When RuRhIn2 (space group P4/mmm) is calculated with r2SCAN, the E_above_hull is 56 meV/atom, the cohesive energy per atom is 4.42 eV atom⁻¹, the total density of states (TDOS) at E_F is 0.38 per eV per atom, the γ_band is 3.56 mJ/(mol K²) and the density ρ is 10.98 g/cc.

We ran r2SCAN on gadolinium dihydride (GdH2) (space group Fm-3m) and found that its E_above_hull is 0.0 meV/atom, its cohesive energy per atom is 3.64 eV atom⁻¹, its total density of states (TDOS) at E_F is 0.23 per eV per atom, its γ_band is 1.65 mJ/(mol K²) and its density ρ is 7.15 g/cc. As measured, it has a density of 7.08 g/cm³.

We ran PBEsol+DMFT on Pt5NiAs (space group P4/mmm) and found that its electronic specific-heat coefficient γ is 23.730 mJ/(mol K²).

When SrRhCuIn (space group R3m) is calculated with r2SCAN, the E_above_hull is 67 meV/atom, the cohesive energy per atom is 3.72 eV atom⁻¹, the total density of states (TDOS) at E_F is 0.54 per eV per atom, the γ_band is 5.08 mJ/(mol K²) and the density ρ is 6.52 g/cc.

When ZrRe2 (space group P63/mmc) is calculated with PBEsol + SOC, the superconducting energy gap is 1.3 meV, the relative spread of the superconducting gap is 25 %, the London magnetic penetration depth is 83 nm, the coherence length is 23 nm, the Sommerfeld constant γ including the electron-phonon factor (1 + λ) is 13 mJ/(K² mol of formula units) and the N_↑(E_F) + N_↓(E_F) is 0.98 per eV per atom. Experimentally, ZrRe2 (P63/mmc) has a Sommerfeld coefficient of 12.9 mJ/(mol K²) (at low temperatures, from the heat capacity, on a polycrystal).

We ran PBEsol on AGS (AgGaS2) (space group Cc) (remark: doubtful: it relaxed to a cell whose proportions differ from the given one's by over 8%) and found that its frequency of the lowest Γ-point optical mode (negative values denote imaginary frequencies) is 33.02 1/cm, its directionally averaged linear coefficient of thermal expansion (CTE) at 300 K is 5.479 ppm/°C, its overall Grueneisen parameter (T = 300 K) is 0.660, its isobaric heat capacity C_p at T = 300 K is 91.16 J/(mol K) and its entropy at 298.15 K is 135.84 J/(mol K). Measurements on AgGaS2 (I-42d) find a heat capacity of 97.6 J/(mol K) (292 K) and a standard entropy of 145.1 J/(mol K) (298 K, EMF). Measurements on AgGaS2 (chalcopyrite, I-42d) find a linear thermal expansion coefficient of 3.33 10⁻⁶/K (301 K, average over axes, X-ray powder diffraction).

We ran r2SCAN on Y3PdAg2 (space group P4/mmm) and found that its E_above_hull is 14 meV/atom, its cohesive energy per atom is 4.21 eV atom⁻¹, its total density of states (TDOS) at E_F is 0.68 per eV per atom, its γ_band is 9.60 mJ/(mol K²) and its density ρ is 7.08 g/cc.

When Zr6Zn5Ga (space group Immm) is calculated with r2SCAN, the E_above_hull is 34 meV/atom, the cohesive energy per atom is 4.05 eV atom⁻¹, the total density of states (TDOS) at E_F is 0.53 per eV per atom, the γ_band is 15.0 mJ/(mol K²) and the density ρ is 7.09 g/cc.

When CaMg2Sb2 (space group P-3m1) is calculated with r2SCAN+rVV10, the constant-volume heat capacity at 50 K is 39.5 J/(mol K), the constant-volume heat capacity at 100 K is 81.5 J/(mol K), the constant-volume heat capacity at 200 K is 110.0 J/(mol K), the constant-volume heat capacity at 298 K is 118.0 J/(mol K), the constant-volume heat capacity at 600 K is 123.0 J/(mol K) and the constant-volume heat capacity at 1000 K is 124.0 J/(mol K).

When Zr2TiIr2In3 (space group Amm2) is calculated with PBEsol+DMFT, the electronic specific-heat coefficient γ is 6.688 mJ/(mol K²).

We ran r2SCAN+U, harmonic, at constant volume on scandium orthophosphate (ScPO4) (space group Pnma) and found that its phonon heat capacity at 298 K in the harmonic approximation (r2SCAN+U) is 96.6 J/(mol K). In the lab, ScPO4 (I41/amd) shows a heat capacity of 93.05 J/(mol K) (298 K).

When BaLaGaO4 (space group P212121) is calculated with r2SCAN, the vibrational entropy at 50 K is 16.8 J/(mol K), the vibrational entropy at 100 K is 56.0 J/(mol K), the vibrational entropy at 200 K is 127.4 J/(mol K), the vibrational entropy at 298 K is 181.3 J/(mol K), the vibrational entropy at 600 K is 291.9 J/(mol K) and the vibrational entropy at 1000 K is 378.0 J/(mol K).